First-principles data

Q: What does DFT (PBEsol) give for ordered Sn0.5Ge0.25Si0.25 in R-3m, rhombohedral ((11-20) biaxial strain, ε = -1.2%)?
A: The density of states within about 0.2 eV of the Fermi level is 0.153 states/eV per atom and the mean in-plane stress, positive in tension is -1.138 GPa.

Q: What does AM05 give for BaMg2Cd3 in P4/mmm, tetragonal?
A: The density of states within about 0.2 eV of the Fermi level is 0.480 states/eV per atom.

Task: estimate the DFT (PBEsol) result for RePd5Si in P4/mmm.
Answer: density of states within about 0.2 eV of the Fermi level 0.976 states/eV per atom, spin polarisation near the Fermi level 21.61 % and largest spin moment on one atom 1.257 μB

Task: estimate the r2SCAN meta-GGA result for KRbAuBr3Cl in Pm, monoclinic.
Answer: density of states within about 0.2 eV of the Fermi level 0.428 states/eV per atom

Q: What does HSE06 hybrid DFT give for Sc2InS in R-3m, rhombohedral?
A: The density of states within about 0.2 eV of the Fermi level is 0.384 states/eV per atom, the mean Fermi velocity is 4.740 10⁵ m/s, the shear modulus (Hill average) is 49.09 GPa, the Young's modulus (Hill average) is 122.8 GPa, the elastic constant C11 is 142.4 GPa and the elastic constant C12 is 32.13 GPa.

Q: What does r²SCAN+D3(BJ) give for CuAlTe2 in R3m, rhombohedral (under uniaxial strain of +4.5% in the [1-100] direction, other dimensions fixed)?
A: The density of states within about 0.2 eV of the Fermi level is 0.075 states/eV per atom.

Q: What does r²SCAN+SOC give for Pd4As (001) in P-421c, tetragonal (thickness t = 11.3 Å)?
A: The density of states within about 0.2 eV of the Fermi level is 0.590 states/eV per atom.

Q: What does HSE06+D3(BJ) give for an ultrathin sheet of TaGeTe4 in Cmc21, orthorhombic (2 ML)?
A: The density of states within about 0.2 eV of the Fermi level is 0.349 states/eV per atom.

Q: What does r2SCAN meta-GGA give for LaNi2In in Amm2, orthorhombic?
A: The density of states within about 0.2 eV of the Fermi level is 0.445 states/eV per atom, the mean Fermi velocity is 3.643 10⁵ m/s and the energy relative to the Pmma structure is 88.00 meV/atom.

Task: estimate the MVS result for Fe3Si in Fm-3m, cubic (uniaxially strained by -2.4% along [001]).
Answer: density of states within about 0.2 eV of the Fermi level 0.735 states/eV per atom, mean Fermi velocity 4.019 10⁵ m/s, spin polarisation near the Fermi level -52.47 % and largest spin moment on one atom 2.716 μB
Experiment gives unstrained Fe3Si (DO3 ordered, Fm-3m) an ordered moment of 1.35 μB (for Fe, polarized neutron diffraction).

Task: estimate the SCAN result for VGe2 in P6222.
Answer: density of states within about 0.2 eV of the Fermi level 0.622 states/eV per atom

Task: estimate the HISS+SOC result for Ti4GaGe in P4/mmm.
Answer: density of states within about 0.2 eV of the Fermi level 0.253 states/eV per atom

Q: What does r²SCAN+SOC give for Sc2AuGa3 in P3m1?
A: The density of states within about 0.2 eV of the Fermi level is 0.222 states/eV per atom.

Task: estimate the DFT (PBEsol) result for TaNb4CrC3 in Cm.
Answer: density of states within about 0.2 eV of the Fermi level 0.477 states/eV per atom

Q: What does DFT (PBEsol) give for MoPdGe2Si2 in R-3m?
A: The density of states within about 0.2 eV of the Fermi level is 0.578 states/eV per atom.

Task: estimate the BEEF-vdW result for VCo2 in Immm, orthorhombic.
Answer: density of states within about 0.2 eV of the Fermi level 1.480 states/eV per atom, mean Fermi velocity 2.365 10⁵ m/s, spin polarisation near the Fermi level -38.04 % and largest spin moment on one atom 1.016 μB

Q: What does r²SCAN+D3(BJ)-ATM give for ScAuIn5 in P4/mmm (-1% uniaxial strain along [001])?
A: The density of states within about 0.2 eV of the Fermi level is 0.397 states/eV per atom, the energy relative to the unstrained cell is 0.338 meV/atom and the uniaxial stress, positive in tension is -0.656 GPa.

Q: What does HSE06 hybrid DFT give for Sr4Ca3Zn2 (010) in C2/m, monoclinic (thickness t = 8.5 Å)?
A: The density of states within about 0.2 eV of the Fermi level is 0.974 states/eV per atom.

Task: estimate the PBEsol+U+SOC result for YIr2Ga2 in I4/mmm, tetragonal.
Answer: density of states within about 0.2 eV of the Fermi level 0.497 states/eV per atom

Task: estimate the GAM result for Sc2SbSe in R-3m, rhombohedral (with the lattice vectors of Sc2SbTe).
Answer: density of states within about 0.2 eV of the Fermi level 0.596 states/eV per atom and mean Fermi velocity 4.113 10⁵ m/s

Task: estimate the HSE06 hybrid DFT result for Hf5AlPb2 (101) in I4/mcm, tetragonal (thickness t = 12.3 Å).
Answer: density of states within about 0.2 eV of the Fermi level 0.635 states/eV per atom

Q: What does r²SCAN+D3(BJ) give for Sr2LuWO6 in C2/m, monoclinic (+6.75% shear, axes [100] and [010])?
A: The density of states within about 0.2 eV of the Fermi level is 0.360 states/eV per atom, the energy relative to the unstrained cell is 10.14 meV/atom and the shear stress is 4.108 GPa.

Task: estimate the SG4 result for PdNi2SnIn6 in Pm, monoclinic.
Answer: density of states within about 0.2 eV of the Fermi level 0.397 states/eV per atom

Q: What does TM give for Cu2GeSeTe2 (100) in Imm2, orthorhombic (thickness t = 8.5 Å) (remark: doubtful)?
A: The density of states within about 0.2 eV of the Fermi level is 0.375 states/eV per atom.

Task: estimate the WC result for the (010) surface of Pd4Au3Sn2 in C2/m (6.2 Å film) (remark: doubtful).
Answer: density of states within about 0.2 eV of the Fermi level 0.359 states/eV per atom

Task: estimate the DFT-LDA result for TiNbVW in F-43m, cubic (pressurized to 1.5 GPa).
Answer: density of states within about 0.2 eV of the Fermi level 1.550 states/eV per atom and mean Fermi velocity 4.087 10⁵ m/s

Task: estimate the DFT (PBEsol) result for Cu2InSnSb2 in R3m, rhombohedral (with the lattice vectors of Au2InSnSb2).
Answer: density of states within about 0.2 eV of the Fermi level 0.534 states/eV per atom

Q: What does DFT (PBEsol) give for Ag7Bi3 in C2/m, monoclinic?
A: The density of states within about 0.2 eV of the Fermi level is 0.338 states/eV per atom, the shear modulus (Hill average) is 15.80 GPa, the Young's modulus (Hill average) is 44.64 GPa, the Poisson's ratio (Hill average) is 0.413, the longitudinal speed of sound in a polycrystal is 3.079 km/s and the transverse speed of sound in a polycrystal is 1.186 km/s.

Task: estimate the WC result for ZrTiCu in P4/nmm.
Answer: density of states within about 0.2 eV of the Fermi level 0.706 states/eV per atom

Task: estimate the WC result for MoSi2 in P4/mmm, tetragonal.
Answer: density of states within about 0.2 eV of the Fermi level 0.645 states/eV per atom and mean Fermi velocity 3.181 10⁵ m/s

Task: estimate the DFT-LDA result for SrCu2Ga3 in P6/mmm, hexagonal (with the lattice vectors of SrPd2Ga3).
Answer: density of states within about 0.2 eV of the Fermi level 0.294 states/eV per atom

Task: estimate the HSE06 hybrid DFT result for the (001) surface of Sr2LaF8 in Immm (6.1 Å film).
Answer: density of states within about 0.2 eV of the Fermi level 0.385 states/eV per atom